First-principles data

Calculations on RbRuO3 (Fd-3m) with DFT (r2SCAN) yield a calculated lowest direct bandgap of 0.66 eV. Calculations on B2 nickel monoaluminide (Pm3̄m) with DFT (PBEsol) yield an a of 2.862 Å, a density of 6.069 g/cm3 and an average nearest-neighbor distance ⟨dNN⟩ of 2.478 Å. Experimentally, it has a = 2.88 Å (B2, kappa-iii precipitate in cast nickel-aluminium bronze) and a density of 5.9 g/cm³ (B2, approximate). Calculations on Mo3Se4 (R-3) (no spin) with DFT (r2SCAN) yield a mean atomic volume of 22.2 A^3/atom. When Mo3Se4 (R-3) is measured, the volume is 21.06 Å³/atom (diffraction). Calculations on hexagonal MgNaSb (P6₃mc) with DFT (r2SCAN) yield a ΔHf of -0.60 eV per atom.